Computed values

r2SCAN predicts that rhombohedral CaSn₂ in R3̄m has a formation enthalpy of -0.55 eV atom⁻¹.

r2SCAN gives the 193Ir Mössbauer spectrum of triclinic WNi₈Ir₂ in P1̄ an iridium isomer shift referenced to metallic iridium of 0.92 mm/s.

r2SCAN gives trigonal MgNiTe₂ in P3̄m1 a formation enthalpy of -0.47 eV atom⁻¹.

r²SCAN+rVV10 predicts that orthorhombic TlCuZrTe₂S in Cmcm has a R(450 nm) of 39 %, a R(550 nm) of 41 %, a R(633 nm) of 42 % and a R(650 nm) of 42 %.

Experiment gives EuCd2P2 (P-3m1) a band gap of 1.23 eV (4 K, infrared transmission edge). HSE06 predicts that EuCd2P2 in P-3m1 has a computed smallest direct gap of 0.94 eV.

r2SCAN gives orthorhombic W₇N in Amm2 an average volume per atom of 14.5 Å^3/atom.

HSE06 predicts that the point defect Nb(Al) in amorphous Al₀.₂₅Hf₀.₁₂₅O₀.₆₂₅ (remark: this method missed its lab check; a learned potential made the glass) has a σ[ε_vert(+2→+1) − E_VBM] over sites of 0.13 eV, a σ[ε_vert(+1→+2) − E_VBM] over sites of 0.24 eV, a σ[ε_vert(+1→0) − E_VBM] over sites of 0.15 eV, a σ[ε_vert(0→+1) − E_VBM] over sites of 0.24 eV and a σ[ε_vert(-1→0) − E_VBM] over sites of 0.29 eV.

r2SCAN gives rhombohedral ordered In₀.₅Al₀.₅Sb in R3m (remark: signs depend on the cell's orientation) a second-order NLO tensor element d33 of 176 pm/V, a second-order NLO tensor element d22 of -115 pm/V and a second-order NLO tensor element d31 of -68.2 pm/V.

r²SCAN+rVV10 predicts that rhombohedral Cs₂K₂HgBi₂ in R3̄m has a formation enthalpy of -0.48 eV atom⁻¹.

r2SCAN predicts that La2Pd3PtSn2 in P3m1 has a formation enthalpy of -0.92 eV atom⁻¹.

r2SCAN gives La3YO6 in R-3 a K/μ of 2.73, a longitudinal wave velocity of 5.71 km/s, a shear-wave speed cs of 2.83 km/s, an average sound velocity of 3.18 km/s, a Debye temp. of 365 K and a minimal lattice thermal conductivity (k_min) of 0.94 W/m·K.

MACE-MPA-0 (machine-learned potential) predicts that tetragonal Ca₂NiLi₃Ga₄ in P4̄m2 has an elastic stiffness c44 of 15.14 GPa, an isotropic Poisson ratio (VRH) of 0.323, a longitudinal wave speed cL in a polycrystal of 3.886 km/s, a shear sound speed (polycrystalline) of 1.988 km/s and a θD from the mean sound velocity of 247.1 K.